Simulation summary

Within revTPSS, tetragonal thallium indium selenide is found to have a C33 of 77.8 GPa, a C44 of 15.2 GPa and a C66 of 12.2 GPa. Experiment gives it a C33 of 83.54 GPa (single crystal, ultrasonic pulse-echo overlap), a C44 of 11.88 GPa (single crystal, ultrasonic pulse-echo overlap) and a C66 of 11.24 GPa (single crystal, ultrasonic pulse-echo overlap).
Within DFT (PBEsol), ZnCaBa in P4/mmm is found to have a C33 of 29.48 GPa, a C44 of 13.24 GPa and a Poisson's ratio νH in the Hill approximation of 0.228.